First-principles data

LuFe2O4 (R-3m) by PBE0 → μ_spin(Fe) 3.69 Bohr magnetons
L10 FePt (P4/mmm) by HSE06+D3 → μ_spin(Fe) 3.46 Bohr magnetons, μ_spin(Pt) 0.35 Bohr magnetons; vs measured: ordered moment = 2.8 μB (for Fe, by neutron diffraction, on a bulk sample)
beta-iron disilicide by PBE0 → μ_spin(Fe) 0.00 Bohr magnetons